Computed values

- WHg₃F₆ (P3̄1m): rev-vdW-DF2 D_calc 7.19 g/cm³, energy above the convex hull of competing phases 52 meV/atom, N(EF) 0.84 per eV per atom
- Nb₆Sr₃Si₄O₂₆ (P31m): r²SCAN mean atomic volume 13.6 Å3/atom
- SnHfSe₂Te₂ (Pm), ultrathin sheet, 2 layers: LDA cleaving energy 0.23 J/m²
- KCs₂SbCl₆ (Fm3̄m): HSE06 calculated band gap 4.20 eV
- Ni₂YGe₂ (I4/mmm): PBE net spin moment 0.00 Bohr magnetons per atom
- CsAsO2 (Pc): r²SCAN+rVV10 mean atomic volume 21.9 Å3/atom
- KTlF2 (P4mm): r²SCAN formation energy from the elements -2.37 eV/atom
- BNH₂ (R3m): PBE0 bandgap calculated with the PBE0 hybrid functional 7.30 eV
- LaRhSi (P213): r²SCAN D_calc 6.86 g/cm³, energy above the convex hull of competing phases -35 meV/atom, E_coh 5.73 eV/atom, N(EF) 0.306 per eV per atom
- FeK₂IO₆ (P3̄m1): r²SCAN D_calc 3.62 g/cm³, energy above the convex hull of competing phases 135 meV/atom, E_coh 3.59 eV/atom
- FeBi₂NaS₅ (P2/m): r²SCAN D_calc 4.90 g/cm³, energy above the convex hull of competing phases 74 meV/atom, E_coh 3.37 eV/atom, N(EF) 0.09 per eV per atom
- SnAuLu (F4̄3m): PBEsol mean atomic volume 23.5 Å3/atom; vs experiment: volume 23.58 Å³/atom (diffraction)